[DFT (r2SCAN)] Rb7NbAs4 (Pmn21): non-SOC r2SCAN band gap = 1.37 eV; vs experiment: band gap = 1.8 eV
[DFT (r2SCAN)] BaPd5P3 (Cmcm): 450 nm reflectance = 45 %, 550 nm reflectance = 54 %, 633 nm reflectance = 52 %, 650 nm reflectance = 52 %
[DFT (r2SCAN)] Ru2AlP (Cmcm): volume-normalised absorption cross-section of a small spherical particle in water over 400–700 nm = 14 μm²/μm³, volume-normalised absorption cross-section of a small spherical particle in water over 700–1350 nm = 5.5 μm²/μm³
[DFT (r2SCAN)] HfZrNiIr (F-43m), recoil-free γ-ray resonance absorption by iridium-193: Ir isomer shift relative to Ir metal = 2.30 mm/s, ΔE_Q(Ir) = 0.00 mm/s
[DFT (r2SCAN)] InGaAl2O6 (C2/c), (100) surface: E_surf = 0.62 J m-2
[DFT (r2SCAN)] KSbTeO6 (P312): in-plane (ab) electron effective mass = 0.44 m_e, electron effective mass along c = 0.97 m_e
[r²SCAN shifted to the HSE06 gap] Y3ONSe2 (C2/m): optical absorption edge at 1 μm⁻¹ (direct transitions only) = 3.35 eV, calculated absorption onset relative to the band gap = 0.31 eV, optical absorption edge at 10 μm⁻¹ (direct transitions only) = 3.67 eV, direct optical absorption coefficient α at λ = 589 nm = 0.00 per μm, ideal solar cell efficiency for a 0.5 μm thick absorber with direct absorption only = 2.2 %
[r²SCAN+U] MnPdPt2O6 (Cmmm), (310) surface (remark: may be polar): E_surf = 1.64 J m-2
[EAM (force field)] CoNiAl2 (I4/mmm): lowest optical phonon frequency at Γ (imaginary shown as negative) = 99.29 cm⁻¹
[r²SCAN+rVV10+SOC] HfPb11O16 (C222): calculated widest DOS gap near the Fermi level E_F = 1.631 eV, calculated electronic gap between occupied and empty levels = 1.631 eV
[r²SCAN+rVV10] AgAs15 (P-1): CB effective mass m_n* within the layers = 0.41 m_e, electron DOS mass m_de = 0.67 m_e, N_C (300 K) = 1.4e+19 cm⁻³, energy difference between the first and second conduction bands = 0.27 eV, m_h* = 0.41 m_e, in-plane hole effective mass = 0.30 m_e
[r²SCAN+U] GdNi2O4 (Fd-3m): η_Q(O) = 0.00, absolute value of the nuclear quadrupole coupling constant of oxygen = 3.75 MHz, highest O NQR frequency = 1.12 MHz
[DFT (r2SCAN)] LaCePd6 (P4/mmm): zz component of the La electric-field-gradient tensor in its principal axis system = -0.52 ×10²¹ V/m², η_Q(La) = 0.00, absolute value of the nuclear quadrupole coupling constant of lanthanum = 2.57 MHz, highest La NQR frequency = 0.551 MHz
[DFT (r2SCAN)] MoNi6Zn (P4/mmm): optical dielectric constant (real part, 633 nm) = -10, ε″(633 nm) = 39
[BLYP+D3] Mg2Zn3S4Te (R3m): formation enthalpy = -1.12 eV per atom
[DFT-PBEsol] wurtzite HgTe (P63mc): volume = 34.6 Å3/atom; vs experiment: HgTe (F-43m): volume = 33.85 Å³/atom (diffraction)